Calculated properties

crystal; space group; method; equilibrium volume predicted by a machine-learned interatomic potential [Å³ per atom]; E_f (MLIP energies, MLIP-relaxed geometries) [eV per atom]; formation energy with respect to competing phases, with relaxations and energies from the same ML interatomic potential [meV/atom]; expt.
Ti3Pt5; P4_2/mmc, tetragonal; the learned potential PET-MAD, at its own relaxed structure and not DFT's; 15.30; -0.946; 75; Ti3Pt5 (Ibam): volume 15.21 Å³/atom (diffraction)